Task: estimate the HSEsol result for Pb<sub>3</sub>GeS<sub>3</sub>Se (Pmmm, #47) (remark: doubtful: the gap is so narrow that the bands may be crossed or inverted).
Answer: calculated lowest direct band-gap energy E<sub>dir</sub> 0.124 eV

Q: What does HSE06 give for Cs<sub>2</sub>PbCeSe<sub>4</sub> (P2/m, #10)?
A: The calculated min. direct gap is 1.24 eV, the calculated electronic band gap E<sub>g</sub> with SOC included is 1.14 eV and the calculated minimum direct band gap with spin-orbit coupling is 1.14 eV.

Q: What does r2SCAN give for Ca<sub>2</sub>EuSbO<sub>6</sub> (Pc, #7)?
A: The m*<sub>h</sub>,b is 8.3 m_0, the effective hole mass along a direction 13° from the a axis is 12 m_0 and the hole effective mass at 13° from the normal to the ab plane is 20 m_0.

Q: What does r2SCAN give for ScOsB<sub>2</sub> (Pnma, #62)?
A: The average Bader charge of Sc is 1.62 e, the average Bader charge of Os is -0.59 e and the average Bader charge of B is -0.52 e.

Q: What does r2SCAN give for PdCu3Zn (C2/m)?
A: The formation enthalpy is -0.14 eV atom⁻¹.

Task: estimate the r2SCAN0 result for Rb<sub>2</sub>K<sub>2</sub>Cd<sub>2</sub>SnSi (Amm2, #38).
Answer: calculated E<sub>gap</sub> 1.12 eV

Q: What does HSE06 give for Si on Ge's site in amorphous GeO2 (mean over sites) (remark: this method failed its lab check; a learned potential made the glass; only 3 of 6 sites gave a value; the carrier often lies away from the defect)?
A: The double acceptor level (1-/2-) above E<sub>v</sub> is 4.47 eV and the double acceptor level (1-/2-) below E<sub>c</sub> is 0.69 eV.

Task: estimate the GFN1-xTB (tight binding) result for Ga<sub>5</sub>AlP<sub>5</sub>Sb (Pmm2, #25).
Answer: G<sub>H</sub> 31.06 GPa, Hill-averaged Young's modulus 80.96 GPa, ν (Hill average) 0.303 and empirical Vickers hardness estimate 4.690 GPa

Task: estimate the r2SCAN result for ScO (Pmmn).
Answer: CIE 1976 lightness 54, a* (CIELAB colour) 10, b* (CIELAB color) 13 and metric chroma C*<sub>ab</sub> 17

Q: What does r2SCAN give for the (0001) surface of NiRhF6 (R-3) (ending in 3 F over Rh, from the bulk band edges)?
A: The E<sub>vac</sub> − E<sub>VBM</sub> is 9.08 eV.

Task: estimate the r2SCAN result for yttrium tantalate (Cmc2<sub>1</sub>, #36).
Answer: average volume per atom 13.2 Å^3/atom
Measurements on YTaO4 (P2/c) find a volume of 12.21 Å³/atom (diffraction).

Task: estimate the r2SCAN+SOC result for CoPt<sub>6</sub>Zn (P4/mmm, #123).
Answer: magnetocrystalline anisotropy coefficient 3.29 MJ/m³, magnetocrystalline anisotropy (MCA) 2.4 meV per magnetic atom, magnetocrystalline anisotropy field μ₀H_A 27 T, magnetic hardness parameter κ 6.62, theoretical (BH)_max 19 kJ/m³ and μ₀M_spin 0.31 T

Task: estimate the r2SCAN result for LiBa<sub>2</sub>OsN<sub>4</sub> (P2<sub>1</sub>/m, #11).
Answer: density of states at the Fermi level with spin-orbit coupling 0.29 per eV per atom

Q: What does r2SCAN+SOC give for MnPtSi (Pnma, #62)?
A: The μ₀M_spin is 0.94 T.
As measured, MnPtSi (Pnma) has a saturation moment per atom of 1 μB (orthorhombic TiNiSi-type, in a saturating field, 2 K, pulsed-field magnetisation up to 600 kOe).

Q: What does r2SCAN with HSE06's shift give for amorphous Zn56Ga29Zr15 oxide (remark: a learned potential made the glass)?
A: The index of refraction (n) for 633 nm light is 2.007.

Q: What does r2SCAN give for Zr<sub>3</sub>RhAl<sub>3</sub> (Cmcm, #63)?
A: The average volume per atom is 18.6 Å^3/atom.

Task: estimate the r2SCAN result for La<sub>6</sub>CoGe<sub>2</sub>S<sub>14</sub> (P3, #143).
Answer: linear pressure coefficient of E<sub>g</sub> -28.4 meV/GPa, calculated V(dE_g/dV) 1.80 eV, calculated hydrostatic deformation potential of the lowest direct gap (dE/d ln V) 1.46 eV, volume dependence of the magnetic moment, ∂ln m/∂ln V -0.02 and inverse volume compressibility 63.4 GPa

Q: What does r2SCAN give for Na<sub>5</sub>Pd<sub>2</sub>Tl<sub>5</sub>(31-2) surface (C2/m, #12)?
A: The specific surface energy is 0.23 J/m2.

Q: What does r2SCAN give for BaRh<sub>2</sub>IrGa<sub>4</sub> (R-3m, #166)?
A: The average interband ε₂ between 800 and 2500 nm is 27.

Task: estimate the r2SCAN+rVV10 result for Cs<sub>2</sub>Pd<sub>3</sub>Se<sub>4</sub> (Fmmm, #69).
Answer: elastic modulus c<sub>44</sub> 11.4 GPa, elastic modulus c<sub>55</sub> 5.7 GPa and elastic modulus c<sub>66</sub> 14.3 GPa

Q: What does r2SCAN give for Ti<sub>6</sub>Ge<sub>5</sub> (Ibam, #72) (calculated at 600 K) (remark: metallic, and in good metals electrons carry most of the heat; by r2SCAN, their part is 4.2 W/(m K) at 300 K; the lattice part leaves out scattering by electrons, so may be too high)?
A: The lattice thermal conductivity along the a axis is 3.3 W/m·K, the κ<sub>L</sub>,b is 2.5 W/m·K and the lattice thermal conductivity along the c axis is 3.2 W/m·K.

Q: What does r2SCAN give for Li4Mg24Zn8Hf3O40 (P1)?
A: The net magnetic moment μ is 0.00 μB per atom.

Q: What does r2SCAN give for Y<sub>2</sub>FeCu (Amm2, #38)?
A: The maximum integrated spin magnetization within an atomic sphere is 2.61 μ_B.

Q: What does r2SCAN give for scandium monoselenide(10-10) surface (P6<sub>3</sub>/mmc, #194)?
A: The work function is 3.28 eV.